First-principles data

formula  space group  system  method  remark  result  measured
TaNbCo  Fmmm  -  DFT (r2SCAN)  -  unsigned quadrupole coupling constant (QCC) of Nb 52.5 MHz; highest Nb NQR frequency 8.48 MHz; cobalt electric field gradient (Vzz) 0.81 ×10²¹ V/m²; Co-site field-gradient asymmetry parameter 0.72; unsigned quadrupole coupling constant (QCC) of Co 8.24 MHz; highest Co NQR frequency 1.67 MHz  -
YVO4  Cmcm  silicon replacing vanadium  r²SCAN with HSE06 band edges  further charges may be stable  zero-phonon line for electron capture in charge state 0 3.66 eV; E_rel (e⁻ capture at q = 0) 0.85 eV; avg. phonon energy (e⁻ capture at q = 0) 61 meV; lower limit on the Huang–Rhys factor for electron capture by a center of charge 0 14.0; classical NMP barrier (e⁻ capture, initial charge state 0) 2.30 eV; vertical emission energy for radiative electron capture by the 0 state 2.80 eV  -
LiI2Br  P1  -  r²SCAN+rVV10  -  volume 32.5 Å³ per atom  -
La–Si–O glass (18.2 at.% La, 18.2 at.% Si and 63.6 at.% O)  -  platinum replacing silicon, mean value for the sites sampled  hybrid DFT (HSE06)  this method failed its lab check; a learned potential made the glass  trap level Et − Ev (2-/4-) 3.89 eV; trap depth Ec − Et (2-/4-) 1.94 eV  -
Ti2Ta3B6  Cmmm  -  DFT (r2SCAN)  -  nearest-neighbour spacing d(B–B) 1.81 Å; minimum Ti–B interatomic distance 2.32 Å; minimum Ta–B interatomic distance 2.38 Å  -
Hf3Ti3CoSeS  P-6  -  DFT-PBEsol  without LO-TO splitting  highest optical phonon frequency at Γ 303 cm-1  -
CsTi9Sn3Bi4  P-6m2  -  r²SCAN+rVV10  -  bulk modulus K 40 GPa  -
Pm6CrSi2S14  P1  -  DFT (r2SCAN)  4f levels left out  calculated Eg (direct) 0.56 eV  -
NbIn2Sn  P-1  nonmagnetic calculation  DFT (r2SCAN)  -  formation energy -0.07 eV/atom  -
LaGaO3(001)/NdRhO3(100) stack  -  -  r²SCAN+rVV10 with HSE06 band edges  4f levels left out  VBO (LaGaO3 − NdRhO3) -1.49 eV; CBO (LaGaO3 − NdRhO3) 1.75 eV  -
K2CrO3(SO4)  P21/c  -  DFT (r2SCAN)  -  formation energy -1.93 eV/atom  -
ZrVPt6  P4/mmm  -  DFT (r2SCAN)  -  modulus of rigidity 107 GPa; elastic modulus (E) 280 GPa; Poisson's ratio 0.31; crystal density 17.5 g/cm^3; modulus of hydrostatic compression 243 GPa; universal anisotropy index A^U 0.36  -
CuScO  R-3m  -  DFT (r2SCAN)  -  volume 14.2 Å³ per atom  -
Ba3SrIr  Cc  -  r²SCAN+rVV10  metallic, and in good metals electrons carry most of the heat  bulk modulus divided by modulus of rigidity 1.70; longitudinal wave velocity 2.09 km s⁻¹; transverse acoustic velocity 1.20 km s⁻¹; average speed of sound 1.33 km s⁻¹; Debye temperature 108 K; κph,min 0.19 W/m·K  -
CaPdTeO6  P-31c  holes  r²SCAN+SOC  The holes are so heavy that they may hop rather than move in bands, which the calculation assumes  maximum PF/τ at 600 K 18 ×10¹⁰ W/(m K² s); maximum PF/τ at 900 K 18 ×10¹⁰ W/(m K² s)  -
Ni3Ir  Imm2  -  DFT (r2SCAN)  -  ρλ product along the least favorable axis 12.5 ×10⁻¹⁶ Ω m²; spin polarization of the current 11 %  -
K2NdP2S7  P21/c  -  r²SCAN+rVV10  -  number of electrons in occupied 3p states per K atom 6.0; normalized first moment of the occupied K 3p projected density of states about the VBM -12.90 eV; number of electrons in occupied 5d states per Nd atom 1.8; number of electrons in occupied 3p states per P atom 2.9; number of electrons in occupied 3p states per S atom 4.7; normalized first moment of the occupied S 3p projected density of states about the VBM -2.10 eV  -
HgZnO2  R-3m  holes  HSE06+SOC  -  maximum PF/τ at room temperature 51 ×10¹⁰ W/(m K² s); maximum PF/τ at 600 K 100 ×10¹⁰ W/(m K² s); maximum PF/τ at 900 K 130 ×10¹⁰ W/(m K² s)  -
Pd5Pt6Cu  Immm  -  DFT (r2SCAN)  -  volume 14.8 Å³ per atom  -
Ba2MgB2S6  C2/m  -  DFT (r2SCAN)  -  energy spacing of the two uppermost valence bands 0.06 eV  -
Bi12SiO20  I23  -  hybrid DFT (HSE06)  -  bulk modulus K 57 GPa  bulk modulus = 63 GPa (powder, synchrotron X-ray diffraction under pressure)
HgZn2Be7Te10  P-4m2  -  hybrid DFT (HSE06)  -  calculated Eg (direct) 2.27 eV  -
Li2PbCrO4  I-42m  -  DFT (r2SCAN)  -  magnetization M 0.25 μB per atom  -
ordered Mg0.5Zn0.5MnO3  R3  -  r²SCAN+U  -  magnetic polarization J 0.72 T  -